When the (0001) surface of BiRh2Te2 (P63/mmc) is calculated with RPBE, the DFT (RPBE) adsorption energy for O* is 2.13 eV, the E_ads of OH (RPBE) is 1.09 eV and the RPBE-calculated ΔE_ads(O) − ΔE_ads(OH) is 1.04 eV.

We ran VASP (PBEsol with hybrid band edges) on zinc-doped GaSb with a dopant concentration of 10^19.15 cm⁻³, annealed at 400 °C after growth at 500 °C, an anion share of 0.7 and a hydrogen partial pressure of 10^−1 bar and found that its log₁₀ of the valence-band hole concentration in cm⁻³ is 19.15, its log10 of the compensating charge density in cm⁻³ is 14.47 and its supersaturation of the dopant is -0.419 eV.

We ran GGA-PBE on WMoN2 (Pmm2) and found that its electronic density of states near the Fermi level (within about 0.2 eV) is 0.515 states/eV per atom and its average v_F is 5.528 10⁵ m/s.

We ran r²SCAN+rVV10 on Ni₁₁In₂Te₄ (Amm2) and found that its calculated energy gap is 0.00 eV.

When KH (Fm3̄m) is calculated with GGA-PBEsol (remark: without LO-TO splitting), the ω_max(Γ) is 470 1/cm.

Measurements on SiO2 (I-42d) find a = 5.07, c = 7.17 Å (β-cristobalite). Measurements on SiO2 (phase not stated) find a density of 2.65 g/cm³ (crystalline). When beta-cristobalite SiO₂ (I4̄2d) is calculated with r²SCAN, the length of lattice vector a is 4.963 Å, the c-axis length is 7.324 Å, the ρ is 2.212 g/cm³, the mean distance to the closest neighbouring atom is 1.613 Å, the shortest Si–neighbor distance in the first coordination shell is 1.613 Å and the largest Si–ligand distance in the first coordination shell is 1.613 Å.

We ran r²SCAN+rVV10 on Na2HgBi (Fm-3m) and found that its ρ is 7.41 g/cm³, its formation energy ΔE_cp relative to the most competing phases is 62 meV atom⁻¹, its cohesion energy is 1.70 eV atom⁻¹ and its D(E_F) is 0.39 per eV per atom.

We ran r²SCAN on RbLi₆Se₃ (P3̄m1) and found that its D(E_F) is 0.081 per eV per atom.

We ran HSE on TlRhSe2 (R-3m) and found that its calculated energy gap is 0.00 eV.

We ran r²SCAN on ScMoB₃ (Cmcm) and found that its ΔE_f is -0.76 eV atom⁻¹.

We ran r²SCAN+rVV10 on Hf₂CCl₂ (P3̄m1) and found that its layer exfoliation energy is 17.9 meV Å⁻².

When an isolated sheet of BiSb₃Te₆ (Cm) (2 ML) is calculated with PBE+D3(BJ), the energy of cleavage is 0.47 J/m2.

When V₃Zn₂Ga₂Al₅ (P4/mmm) is calculated with r²SCAN, the frequency of the lowest-lying optic mode at the zone centre is 107 1/cm and the maximum zone-center phonon frequency without the nonanalytic correction is 401 1/cm.

When TlBH4 (P4/nmm) is calculated with r²SCAN+rVV10, the ΔE_f is -0.08 eV atom⁻¹.

When IrSi₃P₃ (Cm) is calculated with r²SCAN+rVV10, the ρ is 5.28 g/cm³, the formation energy ΔE_cp relative to the most competing phases is -111 meV atom⁻¹ and the cohesion energy is 5.20 eV atom⁻¹.

Experimentally, ScZn (Pm-3m) has a volume of 18.80 Å³/atom (diffraction). When B2 ScZn (Pm3̄m) is calculated with r²SCAN, the volume is 18.5 Å³/atom.

We ran GGA-PBE on a neutral In-on-K antisite defect (InK) in KInBr₂ (P3̄m1) (36 atoms/cell) and found that its mean outward displacement of first-shell atoms from the defect site is -0.001 Å and its displacement d_max of the most displaced host atom is 0.027 Å.

When ScTa2W3Pt2 (P4/mmm) is calculated with GGA-PBE, the magnetic moment is 0.00 μ_B/atom.

When Lu₃Y₁₂Ni₂ (I4/mmm) is calculated with r²SCAN, the largest site-resolved magnetic moment is 0.53 μ_B, the magnetisation μ_0M is 0.01 T, the absolute spin polarisation at the Fermi level is 6 % and the energy gain of the FM state over the most stable alternative spin configuration is -75 meV per magnetic atom.

When LaCuSe₂ (P2₁/c) is calculated with r²SCAN, the bulk elastic modulus is 63 GPa.

Experiment gives Ba3TiS5 (I4/mcm) a volume of 27.40 Å³/atom (diffraction). We ran GGA-PBE on Ba₃TiS₅ (I4/mcm) and found that its volume is 28.1 Å³/atom.

When MnFeO(BO3) (Pnma) is calculated with r²SCAN+U, the ΔE_f is -2.17 eV atom⁻¹.

We ran r²SCAN on Ga₂(CN₂)₃ (R3̄c) and found that its static k value is 11.8.

Experiment gives Cs2PtBr6 (Fm-3m) a = 10.67 Å (powder). We ran r²SCAN on vacancy-ordered double perovskite Cs₂PtBr₆ and found that its ρ is 4.961 g/cm³, its mean distance to the closest neighbouring atom is 2.790 Å, its length of lattice vector a is 10.80 Å and its average of the 6 shortest interatomic distances from the Pt site is 2.495 Å.